First-principles data

## Fm-3m BaO(100) on P-4m2 Ga2AsP(100) [zincblende (110)], fit 2
r²SCAN+rVV10 results
work per unit area to separate the interface into two free surfaces: 0.849 J/m2
shortest distance across the interface: 1.89 angstrom
interface dipole potential step ΔV: -2.87 eV

## LaIn₂ (#191)
r²SCAN results
number of 5d electrons per lanthanum atom in filled states: 2.2
centre of gravity of the occupied La 5d states with respect to the Fermi energy: -1.80 eV
number of 4f electrons per lanthanum atom in filled states: 0.1
centre of gravity of the occupied La 4f states with respect to the Fermi energy: -1.32 eV
number of 5s electrons per indium atom in filled states: 1.0
centre of gravity of the occupied In 5s states with respect to the Fermi energy: -6.03 eV

## amorphous Si₀.₇₄Ba₀.₂₆O₁.₇₄
r²SCAN+rVV10 results
remark: a learned potential made the glass; this method failed its lab check; its conductivities tend to be low
κ_AF at 100 K: 0.338 W/m-K
κ_AF at 150 K: 0.449 W/m-K
κ_AF at 200 K: 0.527 W/m-K
κ_AF at 250 K: 0.585 W/m-K
κ_AF at 400 K: 0.692 W/m-K
κ_AF at 500 K: 0.732 W/m-K

## La5AgSi3 (P-62m)
r²SCAN results
number of 3p electrons per silicon atom in filled states: 3.0
centre of gravity of the occupied Si 3p states with respect to the Fermi energy: -1.55 eV

## magnesium arsenide (#206), Liᵢ center
HSE06 results
(+/0) donor level above the valence band: 2.02 eV
(+/0) donor level below the conduction band: 0.03 eV

## Sn₂GeSi₅ (#156), biaxially strained by -0.8% in the (0001) plane
TPSS results
cell volume per atom: 24 Å^3/atom

## BaPbFeNbO₆ (#31)
r²SCAN results
cell volume per atom: 13 Å^3/atom

## In2AlGaSe4 (Cm)
r²SCAN results
cell volume per atom: 28 Å^3/atom

## α-quartz SiO2 (P3221), S on O's site next to interstitial O
PBE0 results
E_b ((S_O–Oᵢ)⁺ formed from S_O⁺ + Oᵢ⁰, > 0 is attractive): 3.55 eV
E_b ((S_O–Oᵢ)⁰ formed from S_O⁰ + Oᵢ⁰, > 0 is attractive): 2.73 eV
E_b ((S_O–Oᵢ)²⁻ formed from S_O⁰ + Oᵢ²⁻, > 0 is attractive): 0.96 eV

## Si5Ge7N16 (P1), neutral N vacancy (site 14 of 16), 28-atom cell, from the pure elements
SevenNet-l3i5 (machine-learned potential) results
E_form: 2.8 eV

## LiAgUCl₆ (#163)
r²SCAN+U results
centroid of the occupied Cl 3p PDOS (E_VBM = 0): -2.77 eV

## Fe₁₄GaGe (#65)
r²SCAN results
Drude plasma energy ħΩ_p: 4.75 eV
rms Fermi velocity ⟨v_F²⟩^(1/2): 4.50 ×10⁵ m/s
resistivity–mean free path product (ρλ): 11.8 ×10⁻¹⁶ Ω m²
smallest principal plasma frequency: 4.54 eV
Drude plasma energy (maximum over directions): 5.00 eV
ρλ along the most favorable axis: 10.1 ×10⁻¹⁶ Ω m²

## Ca3ScPd4 (P4/mmm)
r²SCAN results
unscreened Drude plasma frequency ħω_p: 4.68 eV
lowest principal unscreened plasma frequency: 4.38 eV
lowest-energy plasmon: 9.96 eV
localized surface plasmon resonance quality factor −ε_1/ε_2 at 633 nm: 1.2
opaque-surface solar absorptance α_sol: 32 %
fraction of daylight transmitted by a 10-nm-thick film: 49 %

## CrMnB₃ (#63)
r²SCAN results
E_f: -0.4 eV per atom

## Cd2HfSnO6 (R3)
PBEsol results
VRH shear modulus G: 75.76 GPa
Hill Young's modulus E_H: 198.9 GPa
highest Gamma-point phonon wavenumber of the calculated cell: 725.7 cm⁻¹
energy of mixing ΔE_mix (reference states: CdSnO₃ and CdHfO₃, both in space group R3c): -4.227 meV/atom
Poisson's ratio ν_H in the Hill approximation: 0.312
longitudinal wave velocity of the polycrystalline aggregate: 5.821 km/s

## Ti₃CuAl₂ (#156)
PET-OMAD-S (machine-learned potential) results
E_f: -0.1 eV per atom

## InGa₄As₅ (#4), (101) slab
r²SCAN+rVV10 results
surface formation energy: 0.7 J/m2

## AmI3O9 (P21/c)
r²SCAN results
spacing between the uppermost valence band and the next one of like spin: 0.00 eV
magnitude of the VBM offset between spin channels: 1.68 eV

## Nb3W6Ta2Mo (Immm), at 3 GPa
PBEsol results
cell volume per atom: 16 Å^3/atom

## Ti₄IrBi₂ (#140)
r²SCAN results
E_f: -0.5 eV per atom

## FeCuP (#129)
r²SCAN results
remark: With all its spins parallel, the crystal lies 22 meV per spin above this order in r2SCAN, which is far less than in the model. So its spins don't follow the model, and none of these values can be relied on
Curie–Weiss θ: -693 K

## W₂Ru₅Cu (#38)
r²SCAN results
length of lattice vector a: 4.320 angstrom
cell parameter along the b axis: 5.470 angstrom
c lattice constant: 9.354 angstrom
density ρ: 14.07 g/cc
avg. NN distance r_NN: 2.654 angstrom
avg. distance from W to its 12 NNs: 2.698 angstrom

## RbNa₂ReO₄ (#82)
PBEsol results
remark: doubtful
c lattice constant: 8.070 angstrom

## β-iron disilicide, Cd_Si center (site 2 of 2), doped with 6.25% cadmium
HSE06 results
remark: doubtful
calculated widest gap in the density of states around E_F: 0.648 eV
calculated occupied-unoccupied gap: 0.648 eV
total spin moment per cell: 2 μ_B
largest atomic spin magnetic moment: 1.909 μ_B
expt.: undoped FeSi2 (beta (orthorhombic), Cmce): band gap 0.81 eV (single crystal, 70 K, optical transmission)

## BaMgSe2 (R3m)
LDA results
directionally averaged hole effective mass (harmonic mean): 0.301 m₀

## HfTiPt₂Se₈ (#5)
r²SCAN+D3(BJ) results
directionally averaged hole effective mass (harmonic mean): 0.619 m₀

## Cd₂Si₂As₃P (#5), hole transport
r²SCAN + spin-orbit coupling results
highest power factor normalised by the relaxation time at 300 K with a Seebeck coefficient of magnitude no less than 100 microvolts per K: 8.1 ×10¹⁰ W/(m K² s)

## Sr₂AlGaSn₂H₂ (#156)
SG4 results
effective mass of electrons: 0.25 m₀

## amorphous Al₁₄Ni₈₀P₆
r²SCAN results
remark: a learned potential made the glass; some cells are partly ordered
harmonic specific heat at 500 K: 0.457 J/(g K)
harmonic specific heat at 600 K: 0.462 J/(g K)

## CaCuP₂O₇ (#14)
r²SCAN results
Cu quadrupolar coupling constant C_Q (absolute value): 92.2 MHz
highest Cu NQR frequency: 46.1 MHz

## cubic molybdenum monocarbide (#225)
r²SCAN results
cell volume per atom: 10 Å^3/atom

## LaMnSbO (#129), evaluated at temperature T = 300 K
r²SCAN results
κ_lat: 6.3 W/m-K
lattice contribution to thermal conductivity in the isotopically pure limit: 6.3 W/m-K
κ_ph with boundary scattering for 100 nm grains: 4.1 W/m-K
lattice thermal diffusivity: 3.6 mm²/s
volumetric specific heat at constant volume: 1.76 MJ/(m³ K)
heat-capacity-weighted anharmonic phonon linewidth as a percentage of frequency: 1.4